DFT results

In the lab, BaHfN2 (P4/nmm) shows a band gap of 2.17 eV (polycrystal, optical absorption edge). Within B3PW91, the barium hafnium nitride BaHfN₂ (No. 129) is found to have a calculated band gap of 2.67 eV.
the calcium indium phosphide Ca₁₁InP₉ (No. 45) was studied in r2SCAN meta-GGA, where its volume equals 23.2 Å³/atom.
Within r²SCAN+rVV10, amorphous Ti₀.₆₃Al₀.₂La₀.₁₇O₁.₈₁₅ (remark: a learned potential made the glass) is found to have a harmonic heat capacity (500 K) of 0.697 J/(g K) and a harmonic heat capacity (600 K) of 0.724 J/(g K).
Within r2SCAN meta-GGA, Ag2ZnSi2 (C2/m) is found to have a density of states within about 0.4 eV of the Fermi level of 0.302 states/eV per atom.
Within HSE06 hybrid DFT, NbRh₃Ga₂ intermetallic (No. 123) (on the lattice of VRh3Ga2) is found to have a calculated band gap of 0.00 eV.
Within r2SCAN meta-GGA, Ag₅In₄ intermetallic (No. 2) is found to have a mean Bader basin volume (Ag) of 19.7 Å³ and a mean Bader basin volume (In) of 20.5 Å³.
Within r2SCAN meta-GGA, Ti₃Mo₂Au intermetallic (No. 123) is found to have a reflectance (450 nm) of 55 %, a reflectance (550 nm) of 57 %, a reflectance (633 nm) of 56 % and a reflectance (650 nm) of 56 %.
Within r2SCAN meta-GGA, an Y₃Ge₅ contact to Ge (110) is found to have an interface energy of 0.364 J/m².
AuK₂BrCl₃ (No. 38) was studied in GGA-PBEsol, where its bulk modulus equals 13 GPa.
Within RPBE against the same structure relaxed again, the yttrium nickel silicide YNiSi (No. 62) (compare: structure) is found to have an energy in RPBE above the lower structure in its try's report of 2 meV per atom.
Within r²SCAN+U, Na5FeF8 (Cmmm) is found to have a mean Bader charge (Na) of 0.90 e, a mean Bader charge (Fe) of 2.11 e and a mean Bader charge (F) of -0.83 e.
cobalt phosphosulphide (CoPS) (No. 61) (at 600 K) was studied in r2SCAN meta-GGA, where its lattice thermal conductivity within one 100 nm grain (a) equals 13 W/(m K), its lattice thermal conductivity within one 100 nm grain (b) equals 13 W/(m K) and its lattice thermal conductivity within one 100 nm grain (c) equals 11 W/(m K).